Laboratory data

According to lab measurements, AlSb (zincblende (B3), F-43m, Z = 4) has a unit-cell volume of 229 Å³. According to lab measurements, Mn2Sb2O7 (pyrochlore-related, P3121, 66 atoms per cell, neutron powder diffraction) has a unit-cell volume of 779 Å³. In the laboratory, EuSe (B1, Fm-3m, Z = 4) shows a unit-cell volume of 237 Å³. According to lab measurements, K2EuTa5O15 (P4/mbm, Z = 2, diffraction) has a unit-cell volume of 605 Å³. According to lab measurements, PrFeAsO (P4/nmm, Z = 2, diffraction) has a unit-cell volume of 136 Å³. In the laboratory, NbCu3Se4 (P-43m, 8 atoms per cell, powder) shows a unit-cell volume of 181 Å³. In the laboratory, ZnSnP2 (I-42d, 16 atoms per cell, powder XRD) shows a unit-cell volume of 362 Å³. According to lab measurements, MnF2 (rutile, P42/mnm, 6 atoms per cell) has a unit-cell volume of 78 Å³. In the laboratory, InSb (zincblende, F-43m, 8 atoms per cell) shows a unit-cell volume of 271 Å³. In the laboratory, RbZn4P3 (P4/mmm, 8 atoms per cell, 200 K, diffraction) shows a unit-cell volume of 166 Å³. According to lab measurements, C9H13 (P-1, Z = 2, 100 K, diffraction) has a unit-cell volume of 362 Å³. According to lab measurements, Be2B (anti-fluorite, Fm-3m, Z = 4, 298 K) has a unit-cell volume of 101 Å³.